Formula; Space group; System; Theory; Remark; Result; lab value
Ti(0001)/4H-SiC(0001) contact with Al substituted for Si at the interface; -; 2D concentration of 3.05×10¹⁴ atoms per cm²; HSE06; "the cell has a built-in field; a lone dopant may differ; an idealized interface; the same calculation in r2SCAN failed its lab check on Si and Ge"; "electron SBH 2.35 eV; barrier height for hole injection from the contact 0.79 eV"; -
CdAs2; I4122; -; an optimally tuned hybrid with spin-orbit coupling; -; calculated energy gap 0.9 eV; band gap 1.0 eV (tetragonal)
LiPtIO6; No. 163; -; r2SCAN; -; volume per atom 12 Å3/atom; -
rutile SnO2; P42/mnm; +3.6% shear strain between [001] and [110]; PET-MAD-S 1.6+D3(BJ) (machine-learned potential); -; lowest zone-center optical phonon frequency (negative if imaginary) 105.0 1/cm; -
Sr3Al2Ge2; C2/m; -; r2SCAN; -; "plasma frequency 2.75 eV; √⟨v_F²⟩ 4.80 ×10⁵ m/s; λ × ρ_0 32.1 ×10⁻¹⁶ Ω m²; smallest intraband plasma frequency 1.81 eV; largest intraband plasma frequency 3.32 eV; product of bulk resistivity and mean free path (ρ_0λ) along the optimal axis 23.6 ×10⁻¹⁶ Ω m²"; -
intermetallic Ag2Au5Zn5; No. 12; -; r2SCAN; -; DOS at E_F with SOC 0.27 per eV per atom; -
LiSrP3O9(001) slab; No. 2; O-terminated, with P, O, O and 2 O beneath; r2SCAN; -; perpendicular relaxation of the outermost oxygen atoms away from the slab's central plane -0.14 Å; -
Mg4ZnGa; P4/mmm; -; PET-OMat-S (machine-learned potential); without LO-TO splitting; top zone-centre optical mode 215 1/cm; -
lead niobium vanadium oxide (PbNbVO6); No. 143; -; HSE06; -; "calculated smallest direct gap 3.22 eV; calculated SOC-corrected band gap 2.88 eV; calculated min. direct gap (incl. SOC) 3.11 eV"; -
PtCu2Au6; C2/m; -; r2SCAN; -; "plasma frequency 6.93 eV; √⟨v_F²⟩ 9.75 ×10⁵ m/s; λ × ρ_0 10.3 ×10⁻¹⁶ Ω m²; smallest intraband plasma frequency 6.57 eV; largest intraband plasma frequency 7.26 eV; product of bulk resistivity and mean free path (ρ_0λ) along the optimal axis 9.56 ×10⁻¹⁶ Ω m²"; -
Mg3(TeO3)2Cl2; No. 12; -; r2SCAN+rVV10; -; "average net Bader charge per Mg atom 1.76 e; average net Bader charge per Te atom 2.34 e; average net Bader charge per Cl atom -0.84 e; average net Bader charge per O atom -1.38 e"; -
α-AlAsO4(01-12)/monoclinic scandium tantalate (010) interface; -; -; r2SCAN+rVV10; -; minimum atom–atom distance between film and substrate 1.89 Å; -
intermetallic SrMg2Au2In; No. 164; -; r2SCAN; -; E_form -0.6 eV per atom; -
copper aluminum hafnium sulfide (CuAlHfS4); No. 74; -; r2SCAN + SOC; The undoped crystal's own electrons and holes change the coefficient by 10 μV/K or more up to 10¹⁹ per cm³ at 600 K and up to 10²⁰ at 900 K, and the second set's often at heavier doping and lower temperature too. Those values, of which some even have their sign reversed, hang on the gap, and on giving electrons and holes the same relaxation time. r2SCAN usually makes a gap too narrow. HSE06 gives these bands a gap of 1.08 eV; "intrinsic Seebeck coefficient at 300 K -288 uV/K; intrinsic Seebeck coefficient at 600 K -117 uV/K; intrinsic Seebeck coefficient at 900 K -78 uV/K"; -
glassy Ta0.65Al0.19Si0.16O2.23; -; -; r2SCAN with HSE06's shift; a learned potential made the glass; "calculated Tauc gap 4.854 eV; n(633 nm) 1.923"; -
spinel NiRh2S4(111) slab; -; terminated by half a layer of Rh, with Ni beneath; r2SCAN; -; E_vac − E_F 5.0 eV; -
CaAuSb; P63mc; -1.2% uniaxial strain along [1-100]; HSE06; -; "N(E) within ~0.2 eV of E_F 0.021 states/eV per atom; strain energy 1.168 meV per atom; uniaxial stress σ (positive in tension) -1.231 GPa"; -
ordered Hf0.5Zr0.5O2; No. 7; La-Al pair (LaHf–AlZr), compositionally ordered alloy; HSE06; the host may rearrange around Al_Zr–La_Hf(+2); magnetic moment (q = +2) 2 μ_B; -
LaHPo; No. 187; Sr dopant on a La site (SrLa), growth conditions giving the lowest defect formation energy; r2SCAN with HSE06 band edges; further charges may be stable; "formation energy (charge +1, Fermi level at VBM) 0.99 eV; formation energy (charge -1, Fermi level at VBM) 2.69 eV"; -
lanthanum oxyorthosilicate (100) covered by iridium(001); -; -; r2SCAN+rVV10; -; interface spacing 2.32 Å; -
C8H4N4O2Pb; C2221; holes; HSE06 + SOC; The holes are so heavy that they may hop rather than move in bands, which the calculation assumes; "thermopower at 300 K for a doping level of 1e+18 cm⁻³ 715 uV/K; thermopower at 300 K for a doping level of 1e+19 cm⁻³ 516 uV/K; thermopower at 300 K for a doping level of 1e+20 cm⁻³ 318 uV/K; thermopower at 300 K for a doping level of 1e+21 cm⁻³ 120 uV/K"; -
yttrium scandium sulfide (Y4ScS5); No. 139; -; r2SCAN; -; "principal component of the electric field gradient at the scandium site -1.59 ×10²¹ V/m²; Sc-site field-gradient asymmetry parameter 0.00; Sc quadrupolar coupling constant C_Q (absolute value) 8.44 MHz; position of the highest-frequency peak in the scandium NQR spectrum 1.81 MHz"; -
RbLi(NH2)2; Pnma; electrons; HSE06 + SOC; -; "thermopower at 900 K for a doping level of 1e+18 cm⁻³ -544 uV/K; thermopower at 900 K for a doping level of 1e+19 cm⁻³ -347 uV/K; thermopower at 900 K for a doping level of 1e+20 cm⁻³ -165 uV/K"; -
Mg2GeO4; P-3m1; -; r2SCAN; -; volume per atom 11 Å3/atom; Mg2GeO4 (Fd-3m): volume 10.01 Å³/atom (diffraction)